Formula	Symmetry	Case	Theory	Result	observed
2H-GeC	-	under an applied pressure of 1.5 GPa	DFT-PBEsol	theoretical lowest direct band-gap energy E_dir 2.919 eV	-
AlBAs₂	R3m	under an applied pressure of 5 GPa	TPSS	volume per atom 17.6 Å³/atom	-
GaN	-	-	r²SCAN+rVV10	ΔH_f -0.71 eV atom⁻¹	formation enthalpy -130 kJ/mol, or -0.67 eV per atom (a quantity whose measured values have been debated)
KPaO₃	Pnma	-	hybrid DFT (HSE06)	theoretical bandgap energy 5.02 eV	-
CaFeVO₅	C2/c	-	DFT (r2SCAN)	calculated density 3.85 g/cm³; formation energy with respect to competing phases 30 meV/atom; E_coh 5.77 eV atom⁻¹	-
zinc blende BAs	-	-	AM05	mean high-frequency relative permittivity 9.798; directionally averaged long-wavelength refractive index 3.130; signed birefringence (n_ε − n_ω) 0.000	refractive index 3.04 (zincblende, at 908 nm)
BaSn2As2	R-3m	-	r²SCAN+rVV10	calculated density 5.96 g/cm³; formation energy with respect to competing phases -22 meV/atom; E_coh 3.72 eV atom⁻¹; D(E_F) 0.009 per eV per atom	-
Si₂H₅Cl₂	P1	-	r²SCAN+D4	calculated density 1.36 g/cm³; formation energy with respect to competing phases 113 meV/atom	-